Computed values

| Crystal | Space group | Case | Method | Remark | Result | experimental value |
|---|---|---|---|---|---|---|
| LiGaSn2O6 | R3 | - | DFT (r2SCAN) | - | density 6.264 g cm⁻³; ⟨dNN⟩ 1.971 Å; lattice constant a 5.179 Å; c 14.04 Å; mean distance between the gallium site and the 6 closest atoms 2.002 Å | - |
| C4H8N2O3 | P21/c | neutral O vacancy, in the oxygen-rich limit, 4e position at fractional coordinates 0.02, 0.2, 0.75 | r2SCAN+rVV10 | - | formation energy before relaxation 4.69 eV; change in net magnetic moment 0.0 μB | - |
| cubic MnKF3 | - | - | r2SCAN+U | - | enthalpy of formation -3.04 eV atom⁻¹ | - |
| fluorite-type NiSi2(110)/tetragonal NbAs(001) interface, fit 3 | - | - | r2SCAN+rVV10 | - | shortest film–substrate distance 2.47 Å | - |
| orthorhombic Sr2Si(100)/CaFe2O4-type SrIn2O4(001) interface | - | - | r2SCAN+rVV10 | - | ideal work of separation 1.23 J/m²; shortest film–substrate distance 2.29 Å; interface dipole -0.81 eV | - |
| Hf2Te3 | R-3 | - | r2SCAN+rVV10 | - | calculated fundamental gap including spin–orbit effects 0.00 eV | - |
| Sn3In3Mg2 | Pmmm | - | DFT (r2SCAN) | - | elastic modulus c11 64.4 GPa; elastic modulus c12 39.0 GPa; elastic modulus c13 43.0 GPa; elastic modulus c22 56.8 GPa; elastic modulus c23 38.2 GPa; elastic modulus c33 64.7 GPa | - |
| Zn4Cr | I4/m | - | DFT (r2SCAN) | - | N(EF) 0.27 per eV per atom | - |
| Ca2Pt2Pd2P3 | I-4m2 | - | DFT (r2SCAN) | - | lattice constant a 4.112 Å; c 19.00 Å | - |
| cubic SrTl(100)/monoclinic Sc2Si2O7(110) interface | - | - | r2SCAN+rVV10 | - | shortest film–substrate distance 2.48 Å; interface dipole -0.275 eV | - |
| KCdAu3(CN)6 | P312 | - | DFT (r2SCAN) | - | bulk modulus B0 28 GPa | - |
| YCuSe2 | P2/m | interstitial H | DD-RSH-CAM | - | (+1/-1) charge transition level above the VBM 1.08 eV; (+1/-1) charge transition level below the CBM 0.80 eV | - |
| Ti3Au2Ga | P4/mmm | on the lattice of Ti3Pt2Ga | optB88-vdW | - | N(E) within ~0.2 eV of EF 1.036 states/eV per atom | - |
| UBa6O8 | Fm-3m | - | r2SCAN+U | - | electron count per formula unit in the interstitial region 0.06 | - |
| HfTi2O6 | C2/m | - | DFT (r2SCAN) | - | enthalpy of formation -3.42 eV atom⁻¹ | - |
| ScInAl2O6 | Pmc21 | (211) surface | DFT (r2SCAN) | - | specific surface energy 1.61 J/m² | - |
| Al2Ru3Nb | Cmmm | - | hybrid DFT (HSE06) | - | lowest ω_opt(Γ) (< 0 if imaginary) 135.3 cm^-1 | - |
| K3S3O11H | P21/c | - | DFT (r2SCAN) | - | energy above the ground-state hull 1 meV/atom; cohesive energy per atom 4.25 eV atom⁻¹; density 2.48 g cm⁻³ | - |
| Ga2Te2Se | Imm2 | - | r2SCAN+rVV10 | - | bulk modulus B0 31 GPa | Ga2Te2Se (defect zincblende, periodic 2D vacancy structures, F-43m): bulk modulus 45 GPa (powder, 300 K, high-pressure X-ray diffraction in diamond anvil cell) |
| In8As7P | F-43m | P antisite on the In site, Wyckoff 16e, x = 0.13, y = 0.13, z = 0.13 | r2SCAN+rVV10 with HSE06 band edges | further charges may be stable | number of unpaired electrons (q = +2) 0.00; number of unpaired electrons (q = +1) 1 | - |
| Pr4Si3S12 | R3c | - | DFT (r2SCAN) | - | Pr 5d orbital occupancy per atom 1.7; Si 3p orbital occupancy per atom 2.2; S 3p orbital occupancy per atom 4.7; S 3p-band center vs. VBM (occupied states) -2.20 eV | - |
| CaSr2GeO | P4/mmm | - | DFT (r2SCAN) | - | solar energy absorption of an opaque layer 64 %; light transmittance τv of a 10 nm layer 41 %; hyperbolic bandwidth 0.00 eV; mean imaginary part of the interband dielectric function from 800 to 2500 nm 7.4 | - |
| Zn2TiO4 | Fd-3m | at 600 K | DFT (r2SCAN) | - | percentage ratio of third-order to harmonic forces under classical thermal sampling 24; four-phonon share of heat-carrying phonon scattering in per cent 18; percentage of lattice thermal conductivity from wave-like tunnelling 19 | - |
| AlYLa6 | P4/mmm | - | DFT (r2SCAN) | - | Al 3p orbital occupancy per atom 2.0; occupied Al 3p band centre relative to EF -1.22 eV | - |
| ZnGaInO4 | P2/m | defect pair of N substituting for O and Al substituting for Ga, ordered alloy phase | PBE0 | Al_Ga–N_O(+5) may not be converged; Al_Ga–N_O(+4) has rearranged away from the named sites; Al_Ga–N_O(+4) may not be converged | (+5/+4) charge transition level above the VBM 0.50 eV | - |
| MgSiPSb | I212121 | - | hybrid DFT (HSE06) | without LO-TO splitting | ω_max(Γ) 449 cm^-1 | - |
| YAu2 | I4/mmm | - | BEEF-vdW | - | atomic volume 21.8 A^3/atom | - |
| AlScY2O6 | R-3 | Ti substituting for Sc, substitution level 1/4 | DFT (r2SCAN) | - | lattice constant a 5.474 Å; c 12.97 Å; average distance from the impurity site to the 6 nearest atoms 2.045 Å; volume change per atom -1.054 % | - |
| SnRh6Mg5 | Cmmm | (010) face, slab thickness = 13.1 Å | vdW-DF-cx | - | vacuum work function 4.40 eV | - |
| Pd3Pt2In4 | C2/m | - | DFT (r2SCAN) | - | ε″ (interband, 3 eV) 10; ε″ (interband, 5 eV) 7.8 | - |
| Ga4Hf2Y | I4/mmm | - | DFT (r2SCAN) | - | CIE L* 74; color coordinate a* -2; b* -3; CIELAB chroma 4 | - |
| olivine-type Mg2SiS4 | Pnma | - | DFT (r2SCAN) | - | elastic modulus c11 94.1 GPa; elastic modulus c12 39.2 GPa; elastic modulus c13 32.8 GPa; elastic modulus c22 94.5 GPa; elastic modulus c23 33.0 GPa; elastic modulus c33 148 GPa | - |